DFT results

Task: estimate the r²SCAN0 result for LuZnPO (space group R$\bar{3}$m).
Answer: calculated bandgap energy 2.6 eV

Task: estimate the HSE06 result for KSrGd$_2$Y$_3$O$_5$Cl$_6$ (space group Cm).
Answer: calculated bandgap energy 0.9 eV

Q: What does LDA give for RhCo$_3$ (space group P$\bar{6}$m2) (+1% uniaxial strain along [0001])?
A: The calculated bandgap energy is 0.0 eV.

Q: What does r²SCAN give for Ga2P2Se3Te3 (space group P2/m)?
A: The calculated bandgap energy is 0.0 eV.

Task: estimate the vdW-DF3-opt1 result for the (110) surface of PtCuAl (space group F$\bar{4}$3m) (10.2 Å film).
Answer: calculated bandgap energy 0.0 eV

Q: What does PBEsol+SOC give for BaPtSe6 (space group P-1)?
A: The calculated bandgap energy is 0.4 eV.

Task: estimate the B3PW91 result for GaAl$_2$P$_2$As (space group P3m1).
Answer: calculated bandgap energy 2.4 eV

Q: What does revTPSS give for YAu5As (space group P4/mmm)?
A: The calculated bandgap energy is 0.0 eV.

Task: estimate the TASK result for BaScCuSe$_3$ (space group Cmcm).
Answer: calculated bandgap energy 1.3 eV

Q: What does r²SCAN give for SrPdIn (space group P$\bar{6}$m2)?
A: The calculated bandgap energy is 0.0 eV.

As measured, LiZnP (F-43m) has a band gap of 2.04 eV (optical measurement at room temperature).
Task: estimate the DD-RSH-CAM result for LiZnP (space group F-43m).
Answer: calculated bandgap energy 1.9 eV

Q: What does PBEsol+DMFT give for MnAu$_4$Cd$_3$ (space group I4/mmm)?
A: The calculated bandgap energy is 0.0 eV.

Q: What does HSE06 give for Nd2WO6 (space group C2/c) (remark: 4f levels left out)?
A: The calculated bandgap energy is 4.1 eV.

Q: What does AM05 give for InAlO3 (space group Pm-3m)?
A: The calculated bandgap energy is 0.0 eV.

Q: What does B1WC give for Br6K2LuRb (space group R3, #146)?
A: The calculated bandgap energy is 5.8 eV.

Q: What does HSE06 give for Pt$_3$Se$_4$ (space group C2/m)?
A: The calculated bandgap energy is 0.0 eV.

Q: What does HSE06 give for LiBaNpF8 (space group I-4)?
A: The calculated bandgap energy is 3.1 eV.

Task: estimate the HSE06 result for Ce$_5$CmP$_6$ (space group C2/m).
Answer: calculated bandgap energy 0.0 eV

Task: estimate the r²SCAN result for beryllium phosphorus nitride (BeP$_2$N$_4$) (space group I$\bar{4}$2d).
Answer: calculated bandgap energy 4.1 eV

In experiments on InSe (R3m), the band gap is 1.25 eV (γ, single crystal, 298 K, PL peak energy, exfoliated multilayer flake about 20 nm thick, photoluminescence).
Task: estimate the HSE06+D3(BJ) result for γ-indium(II) selenide (space group R3m).
Answer: calculated bandgap energy 1.1 eV

Task: estimate the r²SCAN result for Ta$_2$NbPt$_3$ (space group Pmma).
Answer: calculated bandgap energy 0.0 eV

Task: estimate the HSE06 result for 9R-barium ruthenium trioxide (+1.6% uniaxial strain along [0001]).
Answer: calculated bandgap energy 0.0 eV

Task: estimate the HSE06 result for YSbO$_3$ (space group R$\bar{3}$).
Answer: calculated bandgap energy 4.7 eV

Q: What does r²SCAN+rVV10 give for EuAg$_2$GeSe$_4$ (space group I222)?
A: The calculated bandgap energy is 0.1 eV.

Task: estimate the HSE06 result for KNaGdTaO$_5$ (space group P4/nmm).
Answer: calculated bandgap energy 4.9 eV

Q: What does HSE06 give for Ca2Sn2AsP (space group P4mm)?
A: The calculated bandgap energy is 0.0 eV.

Task: estimate the r²SCAN+U+rVV10 result for RbLiMnCl$_4$ (space group P2$_1$/m).
Answer: calculated bandgap energy 4.8 eV

Q: What does HSE06 give for cobalt disilicide (CoSi$_2$) (space group I4/mcm) (on the lattice of CoGe2)?
A: The calculated bandgap energy is 0.0 eV.

Task: estimate the HSE06 result for BaSeBr (space group Immm) (-4.5% uniaxial strain along [010]).
Answer: calculated bandgap energy 2.4 eV

Task: estimate the WC result for MgNiCuZn (space group F$\bar{4}$3m).
Answer: calculated bandgap energy 0.0 eV

In experiments on unstrained SnI2 (C2/m), the band gap is 2.4 eV.
Q: What does LDA give for stannous iodide (SnI$_2$) (space group R$\bar{3}$m) (on the lattice of PbI2)?
A: The calculated bandgap energy is 1.5 eV.

Q: What does r²SCAN give for CsRh$_3$S$_5$ (space group C2/m)?
A: The calculated bandgap energy is 0.3 eV.